First-principles data

Within r2SCAN meta-GGA, orthorhombic Sc₃RuIn intermetallic (Fmmm) is found to have a volume of 21.3 Å³/atom.

Within r2SCAN with HSE06 band edges, V_S in orthorhombic BaCuScS₃ (barium copper scandium sulfide) (Cmcm) (Wyckoff site 8f, x = 0, y = 0.37, z = 0.55, optimal growth conditions for forming this defect) (remark: further charges may be stable) is found to have a formation energy with Fermi level at valence band top (charge +2) of 0.06 eV, a formation energy with Fermi level at valence band top (charge +1) of 1.20 eV and a formation energy with Fermi level at valence band top (charge 0) of 2.52 eV.

Within r2SCAN meta-GGA, orthorhombic Mn₈Ge₂B₃ (Pmmn) is found to have a mean Bader basin volume (Mn) of 10.9 Å³, a mean Bader basin volume (Ge) of 17.7 Å³ and a mean Bader basin volume (B) of 9.1 Å³.

PbMn5Cl12 (C2/m) was studied in r2SCAN+U+rVV10 shifted to the HSE06 gap, where its onset of direct absorption at 1 per μm equals 5.02 eV, its calculated onset above band gap equals 0.30 eV, its onset of direct absorption at 10 per μm equals 5.66 eV, its direct absorption at 589 nm equals 0.00 per μm and its efficiency of an ideal solar cell 0.5 μm thick by direct absorption equals 0.0 %.

The (100) face of orthorhombic Ta₂As (tantalum arsenide) (Pnnm) was studied in r2SCAN+rVV10, where its surface energy equals 1.90 J/m2.

Within r2SCAN+rVV10, orthorhombic Cd₂SeS (Pna2₁) is found to have a volume of 26.7 Å³/atom.

monoclinic MgV₂Cl₆ (magnesium vanadium chloride) (C2/m) was studied in r2SCAN+U+rVV10, where its electron mass within layers equals 3.7 m_e, its electron density of states mass equals 6.9 m_e, its effective density of conduction states at 300 K equals 4.6e+20 per cm³, its distance to the next conduction band of its spin equals 0.02 eV, its hole mass equals 13 m_e and its hole mass within layers equals 12 m_e.

Within PET-OMat-S (machine-learned potential), orthorhombic Mn₂Co₃Al intermetallic (Cmmm) is found to have a formation energy of -0.25 eV/atom.

tetragonal AlMn intermetallic (P4/mmm) (biaxially strained by -1.2% in the (001) plane) was studied in PET-OMat-S (machine-learned potential) (remark: not the ground state; doubtful: it relaxed to a cell whose proportions differ from the given one's by over 8%), where its volume equals 13.1 Å³/atom.

Within r2SCAN+rVV10, Cs3NaPu2Br9 (P-3m1) is found to have a formation energy of -1.98 eV/atom.

The (001) surface of BaRhIn3 (Cmmm) (ending in Ba2Rh2In over 5 In) was studied in r2SCAN meta-GGA, where its work function equals 2.64 eV.

2H-tungsten(IV) selenide was studied in r2SCAN+rVV10 shifted to the HSE06 gap, where its calculated onset above band gap equals 0.44 eV, its onset of direct absorption at 10 per μm equals 2.12 eV, its direct absorption at 589 nm equals 9.0 per μm and its efficiency of an ideal solar cell 0.5 μm thick by direct absorption equals 17.3 %.

orthorhombic LaAgO₃ (lanthanum silver oxide) (Ama2) was studied in HSE06 hybrid DFT, where its density equals 6.549 g/cm³, its mean distance to the nearest neighbour equals 2.067 Å, its lattice constant a equals 5.668 Å, its lattice constant b equals 13.12 Å, its lattice constant c equals 4.022 Å and its mean distance from the Ag site to its 4 nearest neighbours equals 1.978 Å.

Interstitial Li in ceria (CeO2) (Fm-3m) (in the growth that favours it most) was studied in r2SCAN with HSE06 band edges (remark: further charges may be stable), where its formation energy with Fermi level in mid gap equals -0.06 eV.

Within r2SCAN meta-GGA, tetragonal La₂Zn₃AlGe₄ (lanthanum zinc aluminum germanide) (P-4m2) is found to have a shear modulus of 28.0 GPa, a Young's modulus of 74.6 GPa, a Poisson ratio of 0.33, a density of 6.49 g/cm³, a hydrostatic bulk modulus of 75.0 GPa and a universal anisotropy index of 1.1.

Within r2SCAN meta-GGA, trigonal Fe₂Co intermetallic (P-3m1) is found to have a magnetic moment of 2.45 μB/atom.

K2Mg(CO3)2 (R-3m) was studied in AM05, where its bulk modulus equals 49 GPa. Experiment gives it a bulk modulus of 57 GPa (single crystal, synchrotron single-crystal XRD in a diamond-anvil cell).

Mn2Fe4Al2C (P4/mmm) was studied in r2SCAN meta-GGA, where its field gradient Vzz (Mn) equals -7.59 ×10²¹ V/m², its field gradient's asymmetry (Mn) equals 0.05, its quadrupole coupling size (Mn) equals 60.5 MHz, its highest NQR line (Mn) equals 18.1 MHz, its field gradient Vzz (Al) equals 0.13 ×10²¹ V/m² and its field gradient's asymmetry (Al) equals 0.00.

Free carriers (electrons) in rhombohedral CaBiO₃ (calcium bismuth oxide) (R3) was studied in r2SCAN+SOC (remark: The electrons are so heavy that they may hop rather than move in bands, which the calculation assumes), where its Seebeck coefficient at 600 K (doping 1e+18 per cm³) equals -817 μV/K, its Seebeck coefficient at 600 K (doping 1e+19 per cm³) equals -619 μV/K, its Seebeck coefficient at 600 K (doping 1e+20 per cm³) equals -420 μV/K and its Seebeck coefficient at 600 K (doping 1e+21 per cm³) equals -218 μV/K.

Within r2SCAN+rVV10, monoclinic Sr₆Se₅S (C2/m) is found to have an elastic constant (C46) of 11.9 GPa.

The (001) face of monoclinic SrTi₄O₈ (strontium titanium oxide) (C2/m) (outermost layer a half-occupied layer of Sr, subsurface 4 O) was studied in r2SCAN+U (remark: The ionisation energy lies outside the usual range, so it may be wrong), where its surface energy equals 0.65 J/m2.

Cd5ZnS3Se3 (P3m1) (-0.75% biaxial strain in the (10-10) plane) was studied in TPSS, where its electron effective mass equals 0.11 m_e.

a-Al-B-P-O (cation ratio Al:B:P = 52:35:13) was studied in r2SCAN+rVV10 (remark: a learned potential made the glass), where its electronic dielectric constant equals 2.40 and its static dielectric constant equals 5.36.

rhombohedral CoGe(BO₃)₂ (R-3) was studied in r2SCAN+U, where its bulk modulus equals 185 GPa.

Within r2SCAN meta-GGA, Sc3Au2Zn2 (Cmmm) is found to have a plasma frequency of 4.65 eV, a rms Fermi velocity of 4.33 ×10⁵ m/s, a resistivity times mean free path of 10.7 ×10⁻¹⁶ Ω m², a lowest plasma frequency of 3.26 eV, a highest plasma frequency of 5.55 eV and a resistivity times mean free path along best axis of 8.22 ×10⁻¹⁶ Ω m².

Li_Si in α-trisilicon tetranitride (direct coordinates 0.08 0.51 0, Wyckoff symbol 6c) was studied in DD-RSH-CAM, where its transition level above valence band (0/-1) equals 1.78 eV, its transition level below conduction band (0/-1) equals 5.52 eV, its transition level above valence band (-1/-3) equals 3.45 eV and its transition level below conduction band (-1/-3) equals 3.85 eV.

MnV2Te4 (C2/m) was studied in r2SCAN meta-GGA, where its calculated band gap with spin-orbit coupling equals 0.00 eV.

monoclinic Gd₃BiO₃ (gadolinium bismuth oxide) (C2/m) was studied in r2SCAN meta-GGA, where its mean Bader basin volume (Gd) equals 16.7 Å³, its mean Bader basin volume (Bi) equals 41.6 Å³ and its mean Bader basin volume (O) equals 15.2 Å³.

Within r2SCAN+U, orthorhombic RbCe₂Br₇ (rubidium cerium bromide) (Cmmm) is found to have a field gradient Vzz (Rb) of -1.34 ×10²¹ V/m², a field gradient's asymmetry (Rb) of 0.73, a quadrupole coupling size (Rb) of 4.32 MHz and a highest NQR line (Rb) of 2.34 MHz.

Within r2SCAN+rVV10 shifted to the HSE06 gap, CsSrPSe4 (P21/m) is found to have a calculated onset above band gap of 0.45 eV, an onset of direct absorption at 10 per μm of 3.53 eV, a direct absorption at 589 nm of 0.00 per μm and an efficiency of an ideal solar cell 0.5 μm thick by direct absorption of 5.2 %.

rhombohedral Sr₂BiIn₃O₈ (strontium bismuth indium oxide) (R3m) was studied in r2SCAN meta-GGA, where its highest phonon frequency equals 595 cm-1, its highest longitudinal phonon frequency at gamma equals 595 cm-1, its mean phonon frequency equals 281 cm-1, its Debye temperature of the mean phonon frequency equals 539 K, its widest phonon gap equals 6 cm-1 and its zero point energy equals 52.2 meV/atom.

Sr₄Al₆O₁₂Te sodalite was studied in HSE06 hybrid DFT, where its formation energy equals -3.09 eV/atom.